{"compound": "cadmium tin oxide Cd4SnO5", "space_group": "No. 79", "method": "HSE", "calculated lowest direct bandgap [eV]": 2.568}
{"compound": "rubidium magnesium silver telluride RbMgAgTe2", "system": "slab cut parallel to the (100) plane, about 9 Å thick, with sulfur in place of the outermost tellurium", "method": "GGA-PBEsol", "calculated lowest direct bandgap [eV]": 1.187}
{"compound": "ordered CdS0.25Te0.75", "space_group": "No. 156", "method": "GLLB-SC", "calculated lowest direct bandgap [eV]": 0.874}
{"compound": "CaWO4", "space_group": "P2/c", "system": "+0.8% biaxial strain in the (100) plane", "method": "DD-RSH-CAM", "calculated lowest direct bandgap [eV]": 6.651}
{"compound": "Bi2WO6 (bismuth tungsten oxide)", "space_group": "No. 12", "system": "-3% [010] uniaxial strain", "method": "B1WC", "calculated lowest direct bandgap [eV]": 3.359}
{"compound": "scheelite-type barium tungsten oxide", "method": "SCAN", "calculated lowest direct bandgap [eV]": 5.212}
{"compound": "Sn2SiGeO8", "space_group": "Pmma", "method": "HSE", "calculated lowest direct bandgap [eV]": 3.580}
{"compound": "C18H14O2S2", "space_group": "P-1", "system": "at 1 GPa", "method": "r2SCAN+rVV10", "calculated lowest direct bandgap [eV]": 1.145}
{"compound": "Cd2HgMgSe4", "space_group": "Pmm2", "system": "on the lattice of Cd2HgMgS4", "method": "evGW0@r2SCAN", "calculated lowest direct bandgap [eV]": 1.856}
{"compound": "Ga2Mg2S2Se3", "space_group": "No. 164", "method": "DFT-LDA", "calculated lowest direct bandgap [eV]": 0.569}
{"compound": "hafnium tin oxide HfSn3O8", "space_group": "No. 65", "system": "(100) biaxial strain, ε = -1.5%", "method": "SCAN", "calculated lowest direct bandgap [eV]": 2.689}
{"compound": "GaAl2N3", "space_group": "Immm", "system": "-1.6% uniaxial strain along [010]", "method": "LDA (VWN)", "calculated lowest direct bandgap [eV]": 2.660, "measured": "GaAl2N3 (alloy, P63mc): band gap 4.87 eV (film, optical transmittance and reflectance)"}
{"compound": "AlBN2", "space_group": "No. 8", "system": "at a pressure of 3 GPa", "method": "DFT-LDA", "calculated lowest direct bandgap [eV]": 3.436}
{"compound": "Al2K2P2S", "space_group": "No. 12", "method": "DFT-LDA", "calculated lowest direct bandgap [eV]": 2.126}
{"compound": "Sr2Nb2O7", "space_group": "Cmc21", "system": "-4.5% biaxial strain in the (001) plane", "method": "vdW-DF", "calculated lowest direct bandgap [eV]": 3.425, "measured": "unstrained Sr2Nb2O7 (layered perovskite, Cmc21): band gap 4.0 eV"}
{"compound": "silver copper gallium selenide AgCuGa2Se4", "space_group": "No. 121", "method": "evGW0@r2SCAN", "calculated lowest direct bandgap [eV]": 0.561}
{"compound": "SiSSe", "space_group": "C2/m", "system": "at 1 GPa", "method": "RS-DDH", "calculated lowest direct bandgap [eV]": 4.229}
{"compound": "ordered Zr0.5Ti0.5O2", "space_group": "No. 47", "system": "+1.2% [010] uniaxial strain", "method": "DFT-LDA", "calculated lowest direct bandgap [eV]": 1.777, "measured": "unstrained Zr0.5Ti0.5O2 (alloy, Pbcn): band gap 3.65 eV (diffuse reflectance at room temperature)"}
{"compound": "SrCO3", "space_group": "R32", "method": "DFT-LDA", "calculated lowest direct bandgap [eV]": 4.806}
{"compound": "Ag2GeS2Te", "space_group": "Cmc21", "method": "HLE16", "calculated lowest direct bandgap [eV]": 1.350}
{"compound": "B3As2Sb", "space_group": "No. 156", "system": "(10-10) biaxial strain, ε = -1.5%", "method": "B3PW91", "calculated lowest direct bandgap [eV]": 2.660}
{"compound": "C6H5ClN2O2", "space_group": "No. 7", "system": "at a pressure of 0.5 GPa", "method": "revPBE0", "calculated lowest direct bandgap [eV]": 3.178}
{"compound": "barium tungsten sulfide BaWS4", "space_group": "No. 88", "method": "r²SCAN", "calculated lowest direct bandgap [eV]": 1.849}
{"compound": "titanium platinum lead silicide Ti3Pt3Pb2Si", "space_group": "No. 156", "system": "in the unit cell of Ti3Pt3Ge2Si", "method": "HSE", "calculated lowest direct bandgap [eV]": 1.758}
{"compound": "In4AlSb5", "space_group": "I-4", "method": "DD-r2SCANH", "calculated lowest direct bandgap [eV]": 0.696}
{"compound": "TiSi2O6", "space_group": "No. 5", "system": "[001], [010] shear strain component = +5.4%", "method": "rSCAN", "calculated lowest direct bandgap [eV]": 4.763}
{"compound": "TlCaSbBr2Cl4", "space_group": "No. 5", "system": "uniaxial strain ∥ [001]: +3%, transverse dimensions constant", "method": "HSE", "calculated lowest direct bandgap [eV]": 3.932}
{"compound": "1T-HfS2", "space_group": "P-3m1", "method": "DSH", "calculated lowest direct bandgap [eV]": 2.873}
{"compound": "Li3BrICl", "space_group": "No. 9", "system": "(100) biaxial strain, ε = +1.5%", "method": "GW (G0W0 from r2SCAN)", "calculated lowest direct bandgap [eV]": 7.020}
{"compound": "Pb5CdSe3Te3", "space_group": "P3m1", "system": "-3% biaxial strain in the (11-20) plane", "method": "HLE17", "calculated lowest direct bandgap [eV]": 1.095}
{"compound": "barium strontium lead selenide Ba2SrPbSe4", "space_group": "No. 10", "system": "(001) biaxial strain, ε = +1.5%", "method": "HSE", "calculated lowest direct bandgap [eV]": 2.916}
{"compound": "CHN5O3", "space_group": "No. 9", "system": "-0.8% [001] uniaxial strain", "method": "HSE06+D3", "calculated lowest direct bandgap [eV]": 4.878}